First-principles data

At the PET-OMat-S (machine-learned potential) level, CsCl-type LaMg (uniaxial [001] strain of -1%) (remark: without LO-TO splitting) shows a maximum zone-center phonon frequency (no LO-TO splitting) of 193 cm-1. At the PET-OMat-S (machine-learned potential) level, B2 MoW (remark: without LO-TO splitting) shows a maximum zone-center phonon frequency (no LO-TO splitting) of 176 cm-1. According to r²SCAN, LuBO3 (space group P6322) (remark: without LO-TO splitting) has a maximum zone-center phonon frequency (no LO-TO splitting) of 1256 cm-1. According to r²SCAN, niobium phosphide (NbP) (space group No. 187) (remark: without LO-TO splitting) has a maximum zone-center phonon frequency (no LO-TO splitting) of 367 cm-1. In experiments on NbP (non-centrosymmetric body-centred tetragonal (NbAs type), I41md), the highest zone-centre phonon is 389.2 cm⁻¹ (single crystal, 300 K, polarized micro-Raman).